Calculations on hole carriers in Mg2ScNbO6 in R3 with r²SCAN + SOC yield a Seebeck coefficient S at T = 300 K and doping concentration 1e+18 cm⁻³ of 685 μV K⁻¹, a Seebeck coefficient S at T = 300 K and doping concentration 1e+19 cm⁻³ of 488 μV K⁻¹, a Seebeck coefficient S at T = 300 K and doping concentration 1e+20 cm⁻³ of 299 μV K⁻¹ and a Seebeck coefficient S at T = 300 K and doping concentration 1e+21 cm⁻³ of 153 μV K⁻¹.
With r²SCAN+U and HSE06, we obtain for LiV2O5 in Pmn21 an elastic stiffness C11 of 181 GPa, an elastic stiffness C12 of 38.6 GPa, an elastic stiffness C13 of 90.4 GPa, an elastic stiffness C22 of 49.3 GPa, an elastic stiffness C23 of 22.4 GPa and an elastic stiffness C33 of 172 GPa.
With r²SCAN, we obtain for WNi2Si3 in Pmc21 a bare Drude plasma energy of 3.62 eV, a minimum Drude plasma frequency over polarization directions of 1.59 eV, an energy of the lowest-lying plasmon of 21.09 eV, a solar-weighted absorptance of an optically thick sample of 51 %, a T_lum (film thickness 10 nm) of 26 % and a width of the hyperbolic frequency range of 0.49 eV.
Calculations on Zr4Ag5 in I4/mmm with r²SCAN yield a reflectance trough wavelength of 720 nm and a R at the reflectance dip of 56 %.
With r²SCAN+rVV10 shifted to the HSE06 gap, we obtain for C9H7FO2S in P-1 a long-wavelength refractive index of 1.75, an ε_inf of 3.07, a refractive index at a wavelength of 589 nm of 1.79, a birefringence Δn at long wavelengths of 0.402, an optical birefringence at 589 nm of 0.446 and a reciprocal dispersive power of 28.
Calculations on GaN covered by a-Sr0.6Zr0.4O1.02N0.25 with r²SCAN with hybrid band edges (remark: a learned potential made the glass) yield a valence band offset Ev(GaN) − Ev(Sr0.6Zr0.4O1.02N0.25) of -0.441 eV.
Calculations on Ba2In6Sn in P-3m1 with HSE (remark: doubtful: it includes the strain energy of another functional's geometry) yield a formation energy from the elements of -0.41 eV per atom.
With r²SCAN+rVV10, we obtain for Tl3Er2TmTe6 in C2/m an E(VB) − E(VB−1) of 0.91 eV.
Calculations on KEuI3 in Cmcm with r²SCAN+rVV10 yield a m(Eu) of 6.93 μ_B.
With r²SCAN, we obtain for CoRhZnSn in F-43m an interband contribution to ε2 at 3 eV of 7.1 and an interband contribution to ε2 at 5 eV of 9.6.
With r²SCAN, we obtain for ScHfCo4 in F-43m a formation energy from the elements of -0.27 eV per atom.
Calculations on Ca2Ce3PuN6 in C2/m with r²SCAN yield a number of electrons in occupied 5f states per Pu atom of 5.1, a centre of gravity of the occupied Pu 5f states with respect to the Fermi energy of -1.25 eV, a number of electrons in occupied 2p states per N atom of 4.1 and a centre of gravity of the occupied N 2p states with respect to the Fermi energy of -2.73 eV.
With r²SCAN+U, we obtain for CaW2O2(PO4)2 in Fddd (remark: has imaginary modes) a softest phonon mode frequency (negative if unstable) of -129 cm-1 and a maximum phonon frequency of 1139 cm-1.
In experiments on BiSCl (Pnma), the band gap is 1.89 eV (experimental value quoted from Springer Materials). Calculations on demicheleite-(Cl) (bismuth sulfochloride) with revPBE+D3 yield a theoretical direct band gap of 1.91 eV.
With r²SCAN, we obtain for Ba3CaRe2N6 in P-3m1 an ab-plane effective electron mass of 1.2 m_e and a me*[001] of 1.5 m_e.
Calculations on the (101) Cu2SiSe4 surface in I-42m (9.5 Å thick) with r²SCAN+SOC yield a DOS near EF (about ±0.2 eV) of 0.724 states/eV per atom.
Calculations on YAsS3 in Ama2 with r²SCAN+rVV10 yield a K of 19.1 GPa.
Calculations on a PbTe (110)/BeSiN2 (010) junction with r²SCAN+rVV10 with HSE06 band edges yield a valence band offset Ev(PbTe) − Ev(BeSiN2) of 2.05 eV and a conduction band offset Ec(PbTe) − Ec(BeSiN2) of -4.06 eV.
Calculations on Ta (110)/Lu2Si2O7 (110), coincidence cell 2 with r²SCAN+rVV10 with HSE06 band edges (remark: this method failed a lab check: a barrier's change between two metals on one substrate) yield a Schottky barrier height for electrons of 1.43 eV and a Schottky barrier height for holes of 5.30 eV.
Calculations on the (001) surface of Li2Cu2TeO6 in C2/m (ending in half a plane of Li over 2 O, pattern: 1 of 2 that end so, from the bulk band edges) with r²SCAN yield a surface ionization potential of 4.32 eV.
With r²SCAN, we obtain for AuInSnS3 in Cmcm an elastic stiffness C44 of 15.0 GPa, an elastic stiffness C55 of 25.8 GPa and an elastic stiffness C66 of 24.9 GPa.
With PET-OMat-S (machine-learned potential), we obtain for TiPdNi4 in F-43m (uniaxially strained by +2.4% along [001]) a strain energy per atom of 4.559 meV/atom and a uniaxial stress (tension positive) of 4.913 GPa.
With HSE06 + SOC, we obtain for hole carriers in CaAgAlF6 in P-31c (remark: The holes are so heavy that they may hop rather than move in bands, which the calculation assumes) a Seebeck coefficient S at T = 900 K and doping concentration 1e+18 cm⁻³ of 870 μV K⁻¹, a Seebeck coefficient S at T = 900 K and doping concentration 1e+19 cm⁻³ of 672 μV K⁻¹, a Seebeck coefficient S at T = 900 K and doping concentration 1e+20 cm⁻³ of 473 μV K⁻¹ and a Seebeck coefficient S at T = 900 K and doping concentration 1e+21 cm⁻³ of 273 μV K⁻¹.
With HSE, we obtain for PbSnO4 in Cmmm a formation energy from the elements of -1.20 eV per atom.